CaTi4Rh5 (space group P4/mmm) / r2SCAN / bulk elastic modulus 145 GPa
hexagonal perovskite Ba5Nb4O15 / HSE06 / calculated E_g (direct) 4.17 eV / bandgap calculated with spin–orbit coupling (SOC) 4.13 eV [measured: smallest direct gap = 3.9 eV (powder, diffuse reflectance), band gap = 3.59 eV (powder, UV-vis diffuse reflectance)]
Cd2ZnS2Te (space group P3m1) / PBEsol / bulk elastic modulus 54 GPa
Zr2AgZn6 (space group P6/mmm), neutral Zr-on-Zn antisite, 27-atom cell, from the pure elements / SevenNet-l3i5 (machine-learned potential) / defect formation enthalpy ΔH_f 1.1 eV
TiMo5Pt2 (space group P-4m2), neutral interstitial H atom (H_i), 32-atom cell / HISS / density of states N(E) averaged over approximately E_F ± 0.4 eV 0.711 states/eV per atom
tetragonal Sr8Fe8O23 / HSE06 / calculated band gap 0.0 eV
HfNbTe4 (space group P-3m1), Al substitutional on Nb (AlNb), 1 in 4 / r2SCAN+D3(BJ) / density of states N(E) averaged over approximately E_F ± 0.4 eV 0.390 states/eV per atom
YPd3(100) (Pm-3m)/InS(100) (Pnnm) stack / r2SCAN+rVV10 (remark: this method failed a lab check: work of separation) / work of separation W_sep 1.80 J m-2
cesium hexachlorouranate(IV) (Cs2UCl6) (space group P-3m1) / r2SCAN+U / cesium phonon band centre 45 cm^-1 / uranium phonon band centre 101 cm^-1 / chlorine phonon band centre 138 cm^-1
K3MgCoBiO6 (space group C2) / r2SCAN / E_f -1.6 eV/atom
Bi2AsS2 (space group C2/m) / HSE06 + SOC / intrinsic thermopower at 300 K 17 uV/K / intrinsic thermopower at 600 K -12 uV/K / intrinsic thermopower at 900 K -31 uV/K
Ti2FeCoIr2In2 (space group P-4m2) / r2SCAN / unsigned on-site spin magnetic moment (Fe, w/ SOC) 2.56 μB / unsigned on-site spin magnetic moment (Co, w/ SOC) 1.59 μB
TlS3Cl (space group R3m) / LDA / average volume per atom 25 Å^3/atom
KNaTe (space group Pnma), Na antisite on the K site (NaK), in the growth that favours it most / r2SCAN+rVV10 with HSE06 band edges / formation energy with the Fermi level at midgap 0.12 eV
SrCaAuAs (space group F-43m) / HSE06 / calculated E_g (direct) 0.79 eV / bandgap calculated with spin–orbit coupling (SOC) 0.55 eV / calculated direct band gap with SOC 0.55 eV
MgCr2SnSe6 (space group R3), at 300 K / r2SCAN / third- to second-order force ratio F_3/F_2 in percent at classical thermal displacements 18 / four-phonon scattering as a percentage of all scattering of heat-carrying phonons 4 / tunnelling contribution as a percentage of thermal conductivity 3